Within HSE06, HoCdRhO$_4$ (space group Imma) (remark: 4f levels left out) is found to have a calculated direct band gap of 1.88 eV.

Within HSE06+D3, chalcopyrite MgSnSb$_2$ is found to have a calculated direct band gap of 1.25 eV, a density of 4.88 g/cc and a decomposition energy (negative if stable) of 83 meV per atom.

Within HSE06, Li2BaGeO4 (space group I-42m) is found to have a calculated direct band gap of 5.73 eV, a bandgap calculated with spin–orbit coupling (SOC) of 5.64 eV, a density of 4.61 g/cc and a decomposition energy (negative if stable) of 34 meV per atom.

Within HSE06, Na$_5$AuAs$_2$ (space group R$\bar{3}$m) is found to have a calculated direct band gap of 1.42 eV, a bandgap calculated with spin–orbit coupling (SOC) of 0.79 eV and a calculated lowest direct energy gap with spin–orbit effects of 1.33 eV.

Within r²SCAN, AlBN2 (space group P21) is found to have a calculated direct band gap of 2.76 eV.

4H-ZnSe (space group P63mc) was studied in HSE06, where its calculated direct band gap equals 2.44 eV, its bandgap calculated with spin–orbit coupling (SOC) equals 2.30 eV and its calculated lowest direct energy gap with spin–orbit effects equals 2.30 eV. As measured, ZnSe (F-43m) has a band gap of 2.69 eV. As measured, ZnSe (phase not stated) has a band gap of 2.8 eV (77 K).

Within HSE06, KPuTeCl$_2$ (space group Cmcm) is found to have a calculated direct band gap of 1.11 eV.

C$_{18}$H$_{22}$Cl$_4$N$_6$O$_4$Pt (space group P$\bar{1}$) was studied in HSE06, where its calculated direct band gap equals 3.26 eV, its bandgap calculated with spin–orbit coupling (SOC) equals 3.25 eV and its calculated lowest direct energy gap with spin–orbit effects equals 3.25 eV.

Within HSE06, BaGaUO$_5$ (space group C2/c) is found to have a calculated direct band gap of 3.91 eV.

Within HSE06+D3, Cu$_2$Ga$_2$Te$_3$Se (space group C2) is found to have a calculated direct band gap of 1.51 eV, a bandgap calculated with spin–orbit coupling (SOC) of 1.32 eV, a density of 6.07 g/cc and a decomposition energy (negative if stable) of 10 meV per atom.

Within r2SCAN+rVV10, Rb2Na2BaSb2 (space group R-3m) is found to have a calculated direct band gap of 1.25 eV and a bandgap calculated with spin–orbit coupling (SOC) of 0.96 eV.

Within HSE06, CaSnGeO$_5$ (space group C2/c) is found to have a calculated direct band gap of 4.53 eV.

Tl$_2$Y$_2$Te$_3$Se (space group P3m1) was studied in r2SCAN+rVV10, where its calculated direct band gap equals 1.93 eV and its bandgap calculated with spin–orbit coupling (SOC) equals 0.76 eV.

C$_{15}$H$_8$FNO$_2$ (space group P$\bar{1}$) was studied in HSE06, where its calculated direct band gap equals 3.40 eV and its bandgap calculated with spin–orbit coupling (SOC) equals 3.20 eV.

Within HSEsol, α-caesium antimony chloride (space group P321) is found to have a calculated direct band gap of 3.00 eV. Experiment gives Cs3Sb2Cl9 (orthorhombic beta phase, Pnma) an optical gap of 2.98 eV (UV-vis diffuse reflectance).

X2-yttrium oxyorthosilicate was studied in HSE06, where its calculated direct band gap equals 6.48 eV, its density equals 4.41 g/cc and its decomposition energy (negative if stable) equals -34 meV per atom. As measured, it has an optical gap of 6.69 eV (8 K) and a density of 4.44 g/cm³ (monoclinic C2/c, single crystal).